{"formula": "LuAgO2 (R-3m, hexagonal axes, 12 atoms per cell, powder XRD)", "source": "experimental", "volume of the conventional unit cell [Å³]": 187}
{"formula": "Os (P63/mmc, 2 atoms per cell, powder X-ray diffraction)", "source": "experimental", "volume of the conventional unit cell [Å³]": 28}
{"formula": "Fe2O3 (R-3c, hexagonal axes, Z = 6, 295 K, powder XRD)", "source": "experimental", "volume of the conventional unit cell [Å³]": 304}
{"formula": "Tb3GaFeS7 (P63, 24 atoms per cell, 173 K, diffraction)", "source": "experimental", "volume of the conventional unit cell [Å³]": 491}
{"formula": "MgC20N2F28 (P-1, Z = 1, 100 K, diffraction)", "source": "experimental", "volume of the conventional unit cell [Å³]": 605}
{"formula": "LaCu3Cr4O12 (Im-3, 40 atoms per cell, 5 K, neutron powder diffraction)", "source": "experimental", "volume of the conventional unit cell [Å³]": 391}
{"formula": "BaZnCl4 (Pbcn, Z = 4, diffraction)", "source": "experimental", "volume of the conventional unit cell [Å³]": 681}
{"formula": "GdAl7Au3 (R-3c, hexagonal axes, Z = 6, diffraction)", "source": "experimental", "volume of the conventional unit cell [Å³]": 1170}
{"formula": "Pb2Pt2O7 (pyrochlore, Fd-3m, Z = 8, powder, synthesised at 40 kbar, doubled cubic subcell)", "source": "experimental", "volume of the conventional unit cell [Å³]": 1090}
{"formula": "TbOCl (tetragonal, P4/nmm, 6 atoms per cell)", "source": "experimental", "volume of the conventional unit cell [Å³]": 102}
{"formula": "ThIr3B2 (CeCo3B2 type, P6/mmm, 6 atoms per cell)", "source": "experimental", "volume of the conventional unit cell [Å³]": 83}
{"formula": "BiSI (Pnma, 12 atoms per cell, powder, 300 K, synchrotron XRD)", "source": "experimental", "volume of the conventional unit cell [Å³]": 365}
{"formula": "UAlPt (P-62m, Z = 3, 295 K)", "source": "experimental", "volume of the conventional unit cell [Å³]": 176}
{"formula": "CuHgSCl (Pbam, Z = 8, diffraction)", "source": "experimental", "volume of the conventional unit cell [Å³]": 716}
{"formula": "ZrB2 (hexagonal, P6/mmm, Z = 1)", "source": "experimental", "volume of the conventional unit cell [Å³]": 31}
{"formula": "Li3AuO3 (P42/mnm, Z = 4, X-ray powder diffraction)", "source": "experimental", "volume of the conventional unit cell [Å³]": 297}
{"formula": "Ho5Pd2In4 (Pbam, 22 atoms per cell, 295 K, powder XRD)", "source": "experimental", "volume of the conventional unit cell [Å³]": 520}
{"formula": "LiScO2 (tetragonal, α-LiFeO2 type, I41/amd, Z = 4, X-ray diffraction)", "source": "experimental", "volume of the conventional unit cell [Å³]": 163}
{"formula": "FeYb2S4 (spinel, Fd-3m, Z = 8)", "source": "experimental", "volume of the conventional unit cell [Å³]": 1270}
{"formula": "NaSbF6 (cubic, Fm-3m, Z = 4, single crystal)", "source": "experimental", "volume of the conventional unit cell [Å³]": 552}
{"formula": "NaZnFe2P3O12 (P212121, Z = 4, 293 K, diffraction)", "source": "experimental", "volume of the conventional unit cell [Å³]": 943}
{"formula": "Na2C4O4N2H7SCl (Imma, 84 atoms per cell, 290 K, diffraction)", "source": "experimental", "volume of the conventional unit cell [Å³]": 982}
{"formula": "Mg2Ce (C15, Fd-3m, Z = 8, phase stable at 615-750 C)", "source": "experimental", "volume of the conventional unit cell [Å³]": 663}
{"formula": "Fe5Si3 (Mn5Si3 type, P63/mcm, 16 atoms per cell)", "source": "experimental", "volume of the conventional unit cell [Å³]": 186}
{"formula": "SrYbSi4N7 (hexagonal nitridosilicate, P63mc, Z = 2, synchrotron powder XRD)", "source": "experimental", "volume of the conventional unit cell [Å³]": 303}
{"formula": "CH (P21/c, 64 atoms per cell, 296 K, diffraction)", "source": "experimental", "volume of the conventional unit cell [Å³]": 564}
{"formula": "Rb4Zr3Te16 (C2/c, Z = 4, 293 K, diffraction)", "source": "experimental", "volume of the conventional unit cell [Å³]": 3280}
{"formula": "LaAlO3 (perovskite, Pm-3m, Z = 1)", "source": "experimental", "volume of the conventional unit cell [Å³]": 54}
{"formula": "MgZn2 (hexagonal Laves (MgZn2 type), P63/mmc, Z = 4, semicoherent disc precipitates in Mg alloy)", "source": "experimental", "volume of the conventional unit cell [Å³]": 199}
{"formula": "LiBeSb (P63mc, Z = 2, diffraction)", "source": "experimental", "volume of the conventional unit cell [Å³]": 101}
{"formula": "CsFeBr4 (Pnma, 24 atoms per cell, 299 K, diffraction)", "source": "experimental", "volume of the conventional unit cell [Å³]": 881}
{"formula": "C6H8ONCl3 (P21/c, Z = 4, 299 K, diffraction)", "source": "experimental", "volume of the conventional unit cell [Å³]": 941}